Calculated properties

formula  space group  case  theory  volume per atom [A^3/atom]  experiment
kamiokite (Fe$_2$Mo$_3$O$_8$)  -  -  PBE  11  volume 11.20 Å³/atom (diffraction)
CuSe3Br  Pmna  -  revPBE+D3  23  volume 24.80 Å³/atom (diffraction)
MgZrO$_3$  R$\bar{3}$  -  r²SCAN  12  -
Ta5Nb6Au  Immm  -  r²SCAN  18  -
Bi3AlO  Pm-3m  -  AM05  23  -
Al4PAs3  P-4m2  +1% biaxial strain in the (001) plane  PBEsol+D3(BJ)  22  -
C$_4$H$_5$O$_3$F$_3$  C2  -  r²SCAN+rVV10  9  volume 10.18 Å³/atom (100 K, diffraction)
SnGeSi$_4$N$_8$  Pm  +0.5% uniaxial deformation along [100]  PET-MAD-S 1.6+D3(BJ) (machine-learned potential)  12  -
Cs2TbYS4  P-3m1  -  r²SCAN+rVV10  29  -
BaMgO$_2$  Cmcm  -  r²SCAN  16  -
ZrTiPt2Si2  P-4m2  -  PET-OMAD-S (machine-learned potential)  18  -
rock-salt ZnO  -  +0.75% (110) biaxial strain  r²SCAN  10  unstrained ZnO (P63mc): volume 11.90 Å³/atom (293 K, diffraction)